First-principles data

| Formula | Space group | Functional | Result | experiment |
|---|---|---|---|---|
| monoclinic InAu2La8 | C2/m, monoclinic | DFT (r2SCAN) | principal EFG component V_zz at the In site -6.12 ×10²¹ V/m²; asymmetry parameter of the electric field gradient at In 0.28; In quadrupolar coupling magnitude 114 MHz; highest ν_NQR(In) 18.9 MHz | - |
| Ti4WC4N | R-3m | DFT (r2SCAN) | principal EFG component V_zz at the W site -10.2 ×10²¹ V/m²; asymmetry parameter of the electric field gradient at W 0.00; principal EFG component V_zz at the N site -0.36 ×10²¹ V/m²; asymmetry parameter of the electric field gradient at N 0.00; N quadrupolar coupling magnitude 0.180 MHz; highest ν_NQR(N) 0.135 MHz | - |
| orthorhombic SnRuLa | Pnma, orthorhombic | DFT (r2SCAN) | principal EFG component V_zz at the La site 21.6 ×10²¹ V/m²; asymmetry parameter of the electric field gradient at La 0.08; La quadrupolar coupling magnitude 108 MHz; highest ν_NQR(La) 23.1 MHz; principal EFG component V_zz at the Ru site 15.6 ×10²¹ V/m²; asymmetry parameter of the electric field gradient at Ru 0.37 | - |
| monoclinic RhCuRbCl6 | C2, monoclinic | r2SCAN+U+rVV10 | principal EFG component V_zz at the Rb site -4.37 ×10²¹ V/m²; asymmetry parameter of the electric field gradient at Rb 0.04; Rb quadrupolar coupling magnitude 14.1 MHz; highest ν_NQR(Rb) 7.05 MHz; principal EFG component V_zz at the Cu site -19.1 ×10²¹ V/m²; asymmetry parameter of the electric field gradient at Cu 0.03 | - |
| trigonal VUKCl6 | P-31c, trigonal | r2SCAN+U+rVV10 | principal EFG component V_zz at the K site -0.27 ×10²¹ V/m²; asymmetry parameter of the electric field gradient at K 0.00; K quadrupolar coupling magnitude 0.389 MHz; highest ν_NQR(K) 0.194 MHz; principal EFG component V_zz at the V site -0.25 ×10²¹ V/m²; asymmetry parameter of the electric field gradient at V 0.00 | - |
| hexagonal Ni13Er3B2 | P6/mmm, hexagonal | DFT (r2SCAN) | principal EFG component V_zz at the B site -0.67 ×10²¹ V/m²; asymmetry parameter of the electric field gradient at B 0.00; B quadrupolar coupling magnitude 0.655 MHz; highest ν_NQR(B) 0.328 MHz | - |
| orthorhombic Mn8AgLa7O23 | Amm2, orthorhombic | r2SCAN+U | principal EFG component V_zz at the Ag site 5.31 ×10²¹ V/m²; asymmetry parameter of the electric field gradient at Ag 0.23 | - |
| orthorhombic RhSc2Y | Immm, orthorhombic | DFT (r2SCAN) | principal EFG component V_zz at the Y site -5.58 ×10²¹ V/m²; asymmetry parameter of the electric field gradient at Y 0.27; principal EFG component V_zz at the Sc site 3.31 ×10²¹ V/m²; asymmetry parameter of the electric field gradient at Sc 0.46; Sc quadrupolar coupling magnitude 17.6 MHz; highest ν_NQR(Sc) 3.69 MHz | - |
| monoclinic Mo6PdTe6 | C2, monoclinic | r2SCAN+rVV10 | principal EFG component V_zz at the Pd site -2.23 ×10²¹ V/m²; asymmetry parameter of the electric field gradient at Pd 0.07; Pd quadrupolar coupling magnitude 35.6 MHz; highest ν_NQR(Pd) 10.7 MHz | - |
| monoclinic PtLaCaGe2 | C2/m, monoclinic | DFT (r2SCAN) | principal EFG component V_zz at the Ca site -1.37 ×10²¹ V/m²; asymmetry parameter of the electric field gradient at Ca 0.58; Ca quadrupolar coupling magnitude 1.35 MHz; highest ν_NQR(Ca) 0.280 MHz; principal EFG component V_zz at the La site -7.09 ×10²¹ V/m²; asymmetry parameter of the electric field gradient at La 0.36 | - |
| rhombohedral MoU3Cs2O12 | R-3m, rhombohedral | r2SCAN+U | principal EFG component V_zz at the Cs site 0.45 ×10²¹ V/m²; asymmetry parameter of the electric field gradient at Cs 0.00; Cs quadrupolar coupling magnitude 0.038 MHz; highest ν_NQR(Cs) 0.008 MHz; principal EFG component V_zz at the Mo site 15.6 ×10²¹ V/m²; asymmetry parameter of the electric field gradient at Mo 0.00 | - |
| hexagonal Mn6CrP4 | P-6m2, hexagonal | DFT (r2SCAN) | principal EFG component V_zz at the Cr site 1.62 ×10²¹ V/m²; asymmetry parameter of the electric field gradient at Cr 0.00; Cr quadrupolar coupling magnitude 5.87 MHz; highest ν_NQR(Cr) 2.94 MHz | - |
| rhombohedral HfSc3Rb3S8 | R-3m, rhombohedral | r2SCAN+rVV10 | principal EFG component V_zz at the Rb site -8.38 ×10²¹ V/m²; asymmetry parameter of the electric field gradient at Rb 0.54; Rb quadrupolar coupling magnitude 27.0 MHz; highest ν_NQR(Rb) 14.2 MHz; principal EFG component V_zz at the Sc site -0.55 ×10²¹ V/m²; asymmetry parameter of the electric field gradient at Sc 0.63 | - |
| Cr3Fe3SiAs2 | P-62m | DFT (r2SCAN) | principal EFG component V_zz at the Si site -0.79 ×10²¹ V/m²; asymmetry parameter of the electric field gradient at Si 0.07; principal EFG component V_zz at the As site 2.56 ×10²¹ V/m²; asymmetry parameter of the electric field gradient at As 0.49; As quadrupolar coupling magnitude 19.2 MHz; highest ν_NQR(As) 9.99 MHz | - |
| cubic LaKFr2Cl6 | Fm-3m, cubic | r2SCAN+rVV10 | principal EFG component V_zz at the Fr site 0.00 ×10²¹ V/m²; principal EFG component V_zz at the K site 0.00 ×10²¹ V/m²; principal EFG component V_zz at the La site 0.00 ×10²¹ V/m²; principal EFG component V_zz at the Cl site 0.41 ×10²¹ V/m²; asymmetry parameter of the electric field gradient at Cl 0.00; Cl quadrupolar coupling magnitude 0.815 MHz | - |
| orthorhombic SrI2 | Pnma, orthorhombic | r2SCAN+rVV10 | principal EFG component V_zz at the Sr site -1.60 ×10²¹ V/m²; asymmetry parameter of the electric field gradient at Sr 0.98; Sr quadrupolar coupling magnitude 11.8 MHz; highest ν_NQR(Sr) 1.81 MHz | - |
| rhombohedral GaNaO2 | R-3m, rhombohedral | DFT (r2SCAN) | principal EFG component V_zz at the Na site -1.27 ×10²¹ V/m²; asymmetry parameter of the electric field gradient at Na 0.00; Na quadrupolar coupling magnitude 3.20 MHz; highest ν_NQR(Na) 1.60 MHz; principal EFG component V_zz at the Ga site 2.28 ×10²¹ V/m²; asymmetry parameter of the electric field gradient at Ga 0.00 | GaNaO2 (Pna21): field gradient asymmetry 0.4 (for Ga, by solid-state NMR, on a powder) |
| EuIrGe3 | I4mm | DFT (r2SCAN) | principal EFG component V_zz at the Eu site 2.94 ×10²¹ V/m²; asymmetry parameter of the electric field gradient at Eu 0.01; Eu quadrupolar coupling magnitude 64.3 MHz; highest ν_NQR(Eu) 19.3 MHz | - |
| triclinic C16H11NOS2 | P-1, triclinic | r2SCAN+rVV10 | principal EFG component V_zz at the O site -15.0 ×10²¹ V/m²; asymmetry parameter of the electric field gradient at O 0.06; O quadrupolar coupling magnitude 9.29 MHz; highest ν_NQR(O) 2.79 MHz; principal EFG component V_zz at the N site -7.92 ×10²¹ V/m²; asymmetry parameter of the electric field gradient at N 0.45 | - |
| monoclinic Au3Mg9Ca | C2/m, monoclinic | DFT (r2SCAN) | principal EFG component V_zz at the Ca site -0.98 ×10²¹ V/m²; asymmetry parameter of the electric field gradient at Ca 0.31; Ca quadrupolar coupling magnitude 0.967 MHz; highest ν_NQR(Ca) 0.205 MHz | - |
| BaPd3Pt2 | P6/mmm | DFT (r2SCAN) | principal EFG component V_zz at the Ba site 12.5 ×10²¹ V/m²; asymmetry parameter of the electric field gradient at Ba 0.00; Ba quadrupolar coupling magnitude 71.2 MHz; highest ν_NQR(Ba) 35.6 MHz; principal EFG component V_zz at the Pd site -3.24 ×10²¹ V/m² | - |
| rhombohedral Mo6DySe8 | R-3, rhombohedral | DFT (r2SCAN) | principal EFG component V_zz at the Mo site -3.19 ×10²¹ V/m²; asymmetry parameter of the electric field gradient at Mo 0.99; Mo quadrupolar coupling magnitude 1.70 MHz; highest ν_NQR(Mo) 0.450 MHz | - |
| rhombohedral PdSrBaSi | R3m, rhombohedral | r2SCAN+rVV10 | principal EFG component V_zz at the Ba site -7.21 ×10²¹ V/m²; asymmetry parameter of the electric field gradient at Ba 0.00; Ba quadrupolar coupling magnitude 41.1 MHz; highest ν_NQR(Ba) 20.6 MHz; principal EFG component V_zz at the Sr site 0.09 ×10²¹ V/m²; asymmetry parameter of the electric field gradient at Sr 0.00 | - |
| CaSc2Pd4Ge4 | Immm | DFT (r2SCAN) | principal EFG component V_zz at the Ca site -0.68 ×10²¹ V/m²; asymmetry parameter of the electric field gradient at Ca 0.55; Ca quadrupolar coupling magnitude 0.673 MHz; highest ν_NQR(Ca) 0.140 MHz; principal EFG component V_zz at the Sc site -0.93 ×10²¹ V/m²; asymmetry parameter of the electric field gradient at Sc 0.98 | - |